Simulation summary

At the r2SCAN+U level, Ca2VO4 (I-42d) shows a total magnetic moment per atom of 0.00 μB per atom.
According to PBEsol, full-Heusler FeCo2Ga has a total magnetic moment per atom of 1.25 μB per atom. Experiment gives it a saturation moment per atom of 1.26 μB.
At the PBEsol level, TiTaRe2 (Fm-3m, No. 225) shows a total magnetic moment per atom of 0.00 μB per atom.
According to r2SCAN+U, Ba4NiSbO8 (Cmmm) has a total magnetic moment per atom of 0.00 μB per atom.
According to LDA, RbMnBi (P4/nmm, No. 129) (remark: not the ground state) has a total magnetic moment per atom of 1.42 μB per atom.
At the PBEsol level, Sc3HfIrPt3BiSb3 (R3m) shows a total magnetic moment per atom of 0.00 μB per atom.
According to r2SCAN, Tc3MnC (Pm-3m) has a total magnetic moment per atom of 0.24 μB per atom.
At the HSEsol level, α-tellurium dioxide (P4_12_12, No. 92) shows a total magnetic moment per atom of 0.00 μB per atom.
According to r2SCAN, Cu11Au7Si2 (C2, No. 5) has a total magnetic moment per atom of 0.00 μB per atom.
At the r2SCAN+rVV10 level, HfC (P63/mmc) shows a total magnetic moment per atom of 0.00 μB per atom.
At the r2SCAN level, Ti6WAl3 (P2_1/m, No. 11) shows a total magnetic moment per atom of 0.00 μB per atom.
At the r2SCAN+rVV10 level, TcI3Cl (C2/m, No. 12) shows a total magnetic moment per atom of 0.00 μB per atom.
At the HLE17 level, PuPt (Pm-3m, No. 221) shows a total magnetic moment per atom of 2.97 μB per atom. Measurements on PuPt (CrB type, Cmcm) find a saturation moment per atom of 0.1 μB (approximate, magnetization).
According to vdW-DF, the HfVO4 (001) surface (P2_1/c, No. 14) (14.6 Å slab) has a total magnetic moment per atom of 0.17 μB per atom.
At the r2SCAN+U level, LaCrO4 (P21/c) shows a total magnetic moment per atom of 0.17 μB per atom.
At the PBEsol level, Ni3Li (Pm-3m) shows a total magnetic moment per atom of 0.31 μB per atom.